Simulation summary

formula  space group  system  theory  remark  result  experiment
Ba₃PtAu  Cmmm, #65  -  DFT-r2SCAN  -  wavelength of the dip in reflectivity 460 nm; reflectivity at the bottom of the spectral dip 15 %  -
BiTa₇O₁₉  P6̄c2, #188  at 300 K  DFT-r2SCAN  -  cutoff frequency for 90% of the phonon heat transport 314 cm^-1  -
Ba₂ZrTiO₆  Fm3̄m, #225  +0.75% uniaxial strain along [111]  WC  -  calculated band gap Eg 2.3 eV  unstrained Ba2ZrTiO6 (alloy, Pm-3m): band gap = 3.3 eV (diffuse reflectance)
Mg₂GaTi₉N₁₂  P3̄m1, #164  -  DFT-r2SCAN  -  average volume per atom 10 Å³ per atom  -
NbMn₄Fe  F4̄3m, #216  -  DFT-r2SCAN  -  plasma frequency ωp 2.29 eV; root-mean-square Fermi velocity 1.99 ×10⁵ m/s; ρ·λ 19.7 ×10⁻¹⁶ Ω m²  -
Sc₆PN₂S₃  C2/m, #12  -  DFT-r2SCAN  -  principal EFG component Vzz at the P site 0.49 ×10²¹ V/m²; asymmetry parameter η of the P EFG tensor 0.88; principal EFG component Vzz at the N site -0.84 ×10²¹ V/m²; asymmetry parameter η of the N EFG tensor 0.47; N NQCC (absolute value) 0.414 MHz; highest pure quadrupole resonance frequency of nitrogen 0.359 MHz  -
YScO2Se  P3m1  -  DFT-HSE06  -  calculated Eg^dir 3.17 eV  -
Pd5Pt  Cmmm  -  DFT-HSE06  -  density of states within about 0.2 eV of the Fermi energy 1.207 states/eV per atom  -
Na₂PmDyTe₄  P2/m, #10  -  r²SCAN+rVV10 shifted to the HSE06 gap  -  zero-frequency electronic refractive index 2.64; ε∞ 6.98; optical constant n at 589 nm 3.02; zero-frequency electronic birefringence Δn(0) 0.180; 589 nm birefringence 0.340; threshold energy for direct absorption of 1 per micrometer 2.73 eV  -
Rb₂AgAuH₆  I4/mmm, #139  (100) facet, 5.8 Å film  DFT-HSE06  -  calculated band gap Eg 3.9 eV  -
Ba₂CuAgO₃  Cm, #8  -  DFT-r2SCAN  -  average electronic part of the relative permittivity 4.241; directionally averaged long-wavelength refractive index 2.059  -
Ba₄In₂Te₂Se₅  P4/mbm, #127  Ni_In, in the growth that favours it most  r²SCAN+rVV10 with HSE06 band edges  -  defect formation energy at the valence band maximum (q = -3) 6.95 eV  -
Co₂AgCu₂In  P3m1, #156  -  PET-OMat-S (machine-learned potential)  -  heat of formation 0.3 eV atom⁻¹  -
PdCu₅  C2/m, #12  -  DFT-r2SCAN  -  elastic stiffness C44 88.5 GPa; elastic stiffness C55 47.8 GPa; elastic stiffness C66 83.0 GPa; elastic stiffness C15 26.0 GPa; elastic stiffness C25 -0.6 GPa; elastic stiffness C35 -25.6 GPa  -
Ba₂SbAsO₇  Imma, #74  -  AM05  doubtful: it includes the strain energy of another functional's geometry  energy of mixing ΔE_mix (reference states: Ba₂Sb₂O₇ and Ba₂As₂O₇, both in space group Imma) -25.14 meV/atom  -
ScZrPd₂Zn₂  P3̄m1, #164  -  DFT-r2SCAN  -  density of states at the Fermi energy 0.61 per eV per atom  -